Calculated properties

Formula, Symmetry, Case, Theory, Remark, Result, expt.
CrAuAl2, P-3m1, -, r2SCAN meta-GGA, -, volume 16.7 Å³/atom, -
Ti4ZnC2Sb, P-6m2, -, PET-OMat-S (machine-learned potential), -, volume 14.5 Å³/atom, -
cubic GaP(110)/orthorhombic Sc₂Se₃(001) heterostructure, -, -, r2SCAN+rVV10 with HSE06 band edges, -, valence offset (film less substrate) 0.195 eV; conduction offset (film less substrate) 1.16 eV, -
C₁₆H₁₂N₂O₆Zn, P1̄, -, r2SCAN+rVV10, -, formation energy -0.34 eV/atom, -
I4/mcm W2B(001) on Cmc21 Rb2Se3(010), -, -, r2SCAN+rVV10 with HSE06 band edges, this method failed a lab check: a barrier's change between two metals on one substrate, electron barrier 0.66 eV; hole barrier 0.88 eV, -
BAs₃O₆, P1, -, HSE06 hybrid DFT, -, formation energy -1.51 eV/atom, -
TaPt₃, Pmmn, -, r2SCAN meta-GGA, -, shear modulus 97 GPa; Young's modulus 260 GPa, -
Bi₂ZnO₅, Pbca, "V_Zn migration, ion charge: 2, path: the easiest that leads in all three directions", r2SCAN on a learned potential's paths, -, migration barrier in all three directions 4.69 eV, -
Ba2GdInSe5, Cmc21, -, HSEsol, -, calculated least direct gap 1.99 eV, band gap 2.24 eV (diffuse reflectance)
PdAg₂Zn₃, P4/mmm, -, r2SCAN meta-GGA, -, calculated band gap 0.00 eV, -
RuSn2, I4/mcm, -, r2SCAN meta-GGA, -, nearest neighbours (Ru–Sn) 2.79 Å, -
Ti3SiN2, P63/mmc, dilute B solute on N's site, r2SCAN meta-GGA, with a chemical potential of -2.68 eV for the replaced atom, heat of solution from its element -0.20 eV, -
GaP, I4/m, pressurized to 1 GPa, r2SCAN meta-GGA, -, lowest optical phonon at the zone centre (negative if imaginary) -27.90 cm⁻¹, -
V₃(PO₄)₂, P1̄, -, r2SCAN+U, -, volume 11.5 Å³/atom, -
"largely disordered VZr on top of Al₂O₃, with 2 interfacial O atoms per nm²", -, -, r2SCAN with HSE06 band edges, a learned potential made the glass; doubtful, hole barrier 5.029 eV, -
Sb4STe5, Cm, "sheet, 2 layers", HSE06+D3, -, cleavage energy 0.26 J/m2, -
Ca₃P₁₄, P2₁/c, -, r2SCAN shifted to the HSE06 gap, -, refractive index at 589 nm (along c) 3.12; refractive index at 589 nm (along b) 3.14; refractive index at 589 nm (perpendicular to the bc plane) 3.26, -
CeNi₄PdH₇, F4̄3m, -, r2SCAN meta-GGA, -, "electrons per atom (filled shells, Pd 4d) 9.2; band centre from the Fermi level (filled shells, Pd 4d) -3.73 eV; electrons per atom (filled shells, H 1s) 1.2; band centre from the Fermi level (filled shells, H 1s) -7.16 eV", -
Sc3Ru2Ga, P4/mmm, -, r2SCAN meta-GGA, -, mean Bader charge (Sc) 1.48 e; mean Bader charge (Ru) -1.65 e; mean Bader charge (Ga) -1.16 e, -
K₂Tl₂CdCl₆, C2/m, -, r2SCAN+rVV10, -, electron density of states mass 0.61 m_e; effective density of conduction states at 300 K 1.2e+19 per cm³; distance to the next conduction band 0.47 eV; hole mass 1.3 m_e; hole density of states mass 2.4 m_e; effective density of valence states at 300 K 9.4e+19 per cm³, -
Cs₂FeI₄, P2₁/m, -, r2SCAN+U+rVV10, -, formation energy -1.24 eV/atom, -
cubic FeNi₃(100) on cubic SrN₂O₆(100), -, -, r2SCAN+rVV10 with HSE06 band edges, this method failed a lab check: a barrier's change between two metals on one substrate, electron barrier 1.01 eV; hole barrier 4.77 eV, -
Ga3AlBP5, Imm2, -, DFT-LDA, -, formation energy -0.31 eV/atom, -
Ca₂Zn₄Ga₃Si, P4̄m2, -, r2SCAN meta-GGA, -, "electrons per atom (filled shells, Si 3p) 3.4; band centre from the Fermi level (filled shells, Si 3p) -3.37 eV", -
MnPtNiSn, F-43m, at 4 GPa, r2SCAN meta-GGA, -, density of states within about 0.2 eV of the Fermi level 0.449 states/eV per atom; mean Fermi velocity 6.652 10⁵ m/s; spin polarisation near the Fermi level -17.87 %; largest spin moment on one atom 3.950 μB, -
Sb₄O₇, P1̄, -, r2SCAN meta-GGA, -, mean Bader basin volume (Sb) 16.6 Å³; mean Bader basin volume (O) 13.9 Å³, -
AgTeSe, P1, -, r2SCAN+rVV10, -, nearest neighbours (Ag–Se) 2.53 Å; nearest neighbours (Te–Se) 2.56 Å, -
Gd3MgO, Pm-3m, -, r2SCAN meta-GGA, -, bulk modulus 67 GPa, -
RuIr₆Cu, P4/mmm, -, r2SCAN meta-GGA, -, calculated band gap 0.00 eV, -
Tl₃NbO₄, Imm2, -, r2SCAN shifted to the HSE06 gap, -, onset of direct absorption at 1 per μm 3.82 eV; calculated onset above band gap 0.47 eV; onset of direct absorption at 10 per μm 3.92 eV; direct absorption at 589 nm 0.00 per μm; efficiency of an ideal solar cell 0.5 μm thick by direct absorption 0.2 %, -
TlMnFeCl6, P312, -, r2SCAN+U+rVV10, -, nearest neighbours (Fe–Cl) 2.40 Å; nearest neighbours (Mn–Cl) 2.52 Å; nearest neighbours (Tl–Cl) 3.13 Å, -
V₆MoFe, Cmmm, -, r2SCAN meta-GGA, -, states at the Fermi level per eV per atom of its element (V 3d) 1.04; states at the Fermi level per eV per atom of its element (Mo 4d) 0.46; states at the Fermi level per eV per atom of its element (Fe 3d) 0.60, -